First-principles data

MgRbSb (space group P4/nmm, tetragonal) (pressurized to 1.5 GPa) was studied in GGA-PBEsol (remark: without LO-TO splitting), where its maximum zone-center phonon frequency (no LO-TO splitting) equals 269 1/cm.
Within r²SCAN, K2NaIrH6 (space group Fm-3m) (+1.6% biaxial strain in the (110) plane) (remark: without LO-TO splitting) is found to have a maximum zone-center phonon frequency (no LO-TO splitting) of 2022 1/cm.
Within GGA-PBEsol, ZrBa2GeO6 (space group P4/mmm, tetragonal) (remark: without LO-TO splitting) is found to have a maximum zone-center phonon frequency (no LO-TO splitting) of 703 1/cm.
monazite-type strontium chromate was studied in r²SCAN (remark: without LO-TO splitting), where its maximum zone-center phonon frequency (no LO-TO splitting) equals 973 1/cm. Experimentally, SrCrO4 (P21/c) has a highest zone-centre phonon of 970 cm⁻¹ (single crystal, Raman spectroscopy).
Cl3F (space group Cmc21, orthorhombic) (pressurized to 8 GPa) was studied in r2SCAN+D3(BJ) (remark: without LO-TO splitting), where its maximum zone-center phonon frequency (no LO-TO splitting) equals 489 1/cm.
Within GGA-PBEsol, PtRh2Ru (space group I4/mmm, tetragonal) (remark: without LO-TO splitting) is found to have a maximum zone-center phonon frequency (no LO-TO splitting) of 217 1/cm.
Bi2MgTe4 (space group R-3m, rhombohedral) was studied in BEEF-vdW (remark: without LO-TO splitting), where its maximum zone-center phonon frequency (no LO-TO splitting) equals 192 1/cm.
BeCd3S2Se2 (space group R3m, rhombohedral) was studied in r²SCAN (remark: without LO-TO splitting), where its maximum zone-center phonon frequency (no LO-TO splitting) equals 592 1/cm.
Within GGA-PBEsol, Pb2MgSe3 (space group P-3m1, trigonal) (under biaxial strain of -2.4% in the (0001) plane) (remark: without LO-TO splitting) is found to have a maximum zone-center phonon frequency (no LO-TO splitting) of 238 1/cm.
Within r²SCAN, AgAs3O8 (space group C2/m) (remark: without LO-TO splitting) is found to have a maximum zone-center phonon frequency (no LO-TO splitting) of 963 1/cm.
Within HSE, Ga5P4Sb (space group Imm2, orthorhombic) (under biaxial strain of +0.5% in the (100) plane) (remark: without LO-TO splitting) is found to have a maximum zone-center phonon frequency (no LO-TO splitting) of 380 1/cm.
Within GGA-PBEsol, Ta2SrBaN2Se4 (space group I4mm, tetragonal) (remark: without LO-TO splitting) is found to have a maximum zone-center phonon frequency (no LO-TO splitting) of 952 1/cm.
CuLaSe2 (space group R-3m, rhombohedral) was studied in rev-vdW-DF2 (remark: without LO-TO splitting), where its maximum zone-center phonon frequency (no LO-TO splitting) equals 299 1/cm.
Within DFT-LDA, tantalum monoxide (space group R-3m, rhombohedral) (pressurized to 4 GPa) (remark: without LO-TO splitting) is found to have a maximum zone-center phonon frequency (no LO-TO splitting) of 373 1/cm.
KAl2(PO4)2F·4H2O (space group Pba2) was studied in r2SCAN+rVV10 (remark: without LO-TO splitting), where its maximum zone-center phonon frequency (no LO-TO splitting) equals 3452 1/cm.
LaZn5 (space group P6/mmm) was studied in r²SCAN (remark: without LO-TO splitting), where its maximum zone-center phonon frequency (no LO-TO splitting) equals 217 1/cm.